Q: What does DFT-r2SCAN give for Ba3Cu2 (P-3m1)?
A: The bulk modulus is 19 GPa.

Q: What does DFT-r2SCAN give for TmMn6Ge6 (P6/mmm)?
A: The bulk modulus is 136 GPa.

Q: What does DFT-r2SCAN give for MgVN2 (P2/c)?
A: The bulk modulus is 194 GPa.

Q: What does r2SCAN+rVV10 give for Ag2AuSiTe4 (I-42m)?
A: The bulk modulus is 54 GPa.

Q: What does DFT-r2SCAN give for LaRh2GeBi (P4/nmm)?
A: The bulk modulus is 118 GPa.

Q: What does DFT-r2SCAN give for Ga4SnS4 (Pa-3)?
A: The bulk modulus is 39 GPa.

Task: estimate the r2SCAN+rVV10 result for ordered Ba2.5Sr2.5Bi3 (Amm2).
Answer: bulk modulus 29 GPa

Task: estimate the DFT-r2SCAN result for SrPd4As2 (P4_2/mnm).
Answer: bulk modulus 120 GPa

Task: estimate the DFT-r2SCAN result for Y4SiSeS2 (P2/m).
Answer: bulk modulus 83 GPa

Task: estimate the DFT-r2SCAN result for double perovskite Sr2NdBiO6.
Answer: bulk modulus 122 GPa

Task: estimate the DFT-r2SCAN result for Cs2CaF4 (I4/mmm).
Answer: bulk modulus 38 GPa

Q: What does PET-OMAD-S (machine-learned potential) give for Mg3NiSc4 (Im-3m)?
A: The bulk modulus is 60 GPa.

Q: What does r2SCAN+rVV10 give for RbNaZn2Sb2 (P-3m1)?
A: The bulk modulus is 30 GPa.

Q: What does DFT-r2SCAN give for MgNiCuSn (F-43m)?
A: The bulk modulus is 112 GPa.

Task: estimate the r2SCAN+rVV10 result for Cs2Ba2O3 (R-3m).
Answer: bulk modulus 29 GPa

Q: What does r2SCAN+rVV10 give for Sn2GeSe3 (Immm)?
A: The bulk modulus is 58 GPa.

Q: What does r2SCAN+rVV10 give for Y5AsTe5 (C2/m)?
A: The bulk modulus is 56 GPa.

Task: estimate the DFT-PBEsol result for CsKS (R-3m).
Answer: bulk modulus 17 GPa

Q: What does DFT-r2SCAN give for Ca3Ag8 (Im-3m)?
A: The bulk modulus is 56 GPa.

Task: estimate the SevenNet-0 (machine-learned potential) result for B6N5As (Pmm2).
Answer: bulk modulus 241 GPa

Task: estimate the r2SCAN+rVV10 result for Sr2PdCu (P2_1/m).
Answer: bulk modulus 37 GPa

Q: What does DFT-r2SCAN give for BaCa3Pd (Pm-3m)?
A: The bulk modulus is 24 GPa.

Task: estimate the r2SCAN+rVV10 result for C14H14S2 (P21).
Answer: bulk modulus 10 GPa

Task: estimate the DFT-r2SCAN result for MnB4 (Immm).
Answer: bulk modulus 284 GPa
As measured, MnB4 (monoclinic, Peierls-distorted, P21/c) has a bulk modulus of 254 GPa (synchrotron powder X-ray diffraction in diamond anvil cell).

Task: estimate the r2SCAN+U result for La4NiCo3O12 (P-1).
Answer: bulk modulus 166 GPa

Q: What does r2SCAN+U give for A-site-ordered perovskite YCu3Mn4O12 (Im-3)?
A: The bulk modulus is 222 GPa.

Task: estimate the DFT-r2SCAN result for AgCuF6 (P312).
Answer: bulk modulus 75 GPa

Task: estimate the DFT-r2SCAN result for YRh4Ag (F-43m).
Answer: bulk modulus 175 GPa

Task: estimate the PET-OMat-S (machine-learned potential) result for In2AlBSb4 (Amm2).
Answer: bulk modulus 49 GPa

Q: What does DFT-r2SCAN give for Cu6Zn2Al (C2/m)?
A: The bulk modulus is 143 GPa.

Task: estimate the DFT-r2SCAN result for rhombohedral KNbO3 (R3m).
Answer: bulk modulus 124 GPa
When KNbO3 (orthorhombic, Amm2) is measured, the bulk modulus is 143 GPa (300 K, isothermal, Murnaghan fit to 12 GPa, high-pressure X-ray diffraction).

Q: What does DFT-r2SCAN give for Co5NiAl6 (Cmmm)?
A: The bulk modulus is 178 GPa.